Simulation summary

Q: What does LDA give for Ga₂STe₂ (Imm2) (at 2 GPa)?
A: The volume per atom is 25.7 Å^3/atom.

Q: What does r2SCAN+U give for Ba₂Cu₃O₄Br₂ (I4/mmm)?
A: The magnetic moment is 0.09 μ_B/atom.

Q: What does r²SCAN give for ErPtZn (Pnma)?
A: The Im ε_inter at ħω = 0.5 eV is 63, the Im ε_inter at ħω = 0.75 eV is 46, the Im ε_inter at ħω = 1 eV is 38, the Im ε_inter at ħω = 1.25 eV is 36, the Im ε_inter at ħω = 1.5 eV is 26 and the Im ε_inter at ħω = 2 eV is 12.

Q: What does EV93 give for RbCeS2 (R-3m)?
A: The largest atomic spin magnetic moment is 0.981 Bohr magnetons.

Task: estimate the r²SCAN result for Ag₃MnPd₃O₈ (C2/m).
Answer: Vzz(Mn) -2.55 ×10²¹ V/m², electric field gradient asymmetry η at the manganese nucleus 0.89, Mn quadrupolar coupling magnitude 20.3 MHz and highest NQR transition frequency for Mn 5.48 MHz

Task: estimate the r²SCAN result for Zr₄Ni₂H₉ (P-1).
Answer: density of states at the Fermi energy 0.30 per eV per atom

Q: What does PBE give for brownmillerite dicalcium ferrite?
A: The a is 5.481 angstrom and the b is 14.816 angstrom.
In experiments on it, a = 5.425, b = 14.769, c = 5.598 Å (diffraction, on the paper's own axes).

Task: estimate the r²SCAN result for Ba₃O₂S (P-3m1).
Answer: hole effective mass mh* in the (001) plane 1.5 mₑ and hole effective mass along the c axis 4.8 mₑ

Task: estimate the HSE06 result for NiAu₈ (I4/mmm) (remark: without LO-TO splitting).
Answer: maximum zone-center phonon frequency (no LO-TO splitting) 145 1/cm

Task: estimate the r2SCAN+rVV10 result for K₂EuI₄ (Pbam).
Answer: centre of gravity of the occupied I 5p states with respect to the top of the valence band -3.65 eV

Q: What does PBEsol give for YScTi₂O₇ (C2)?
A: The ε(0) is 15.7.

Task: estimate the r²SCAN result for SrY₂Si₃O₁₀ (P-1).
Answer: maximum polar-mode LO frequency ωLO 1094 1/cm

Q: What does r2SCAN with spin–orbit coupling give for holes in Lu3ScO6 (R-3) (remark: The holes are so heavy that they may hop rather than move in bands, which the calculation assumes)?
A: The Seebeck coefficient S at T = 600 K and doping concentration 1e+18 cm⁻³ is 824 μV/K, the Seebeck coefficient S at T = 600 K and doping concentration 1e+19 cm⁻³ is 626 μV/K, the Seebeck coefficient S at T = 600 K and doping concentration 1e+20 cm⁻³ is 428 μV/K and the Seebeck coefficient S at T = 600 K and doping concentration 1e+21 cm⁻³ is 232 μV/K.

Q: What does r²SCAN give for a (1 0 0)-oriented surface of MnFeGa (Pnma) (Mn termination above Fe)?
A: The electron work function is 4.10 eV.

Task: estimate the r2SCAN+rVV10 result for C₈H₈Cl₂O₆ (P2₁/c).
Answer: elastic stiffness C46 -1.4 GPa

Q: What does PBEsol give for Mn₄Al₂InGa (P4/mmm) (m/n superlattice, m = 1, n = 1)?
A: The near-Fermi-level density of states (DOS, window half-width ≈ 0.4 eV) is 0.559 states/eV per atom, the spin polarisation of the electronic states near the Fermi level is -35.10 %, the largest atomic spin magnetic moment is 2.412 Bohr magnetons, the E_MAE (easy axis > 0) is 0.142 meV/atom, the uniaxial magnetocrystalline anisotropy constant Ku (positive for easy axis) is 1.677 MJ/m³ and the μ_orb of the most magnetic element is 0.023 Bohr magnetons.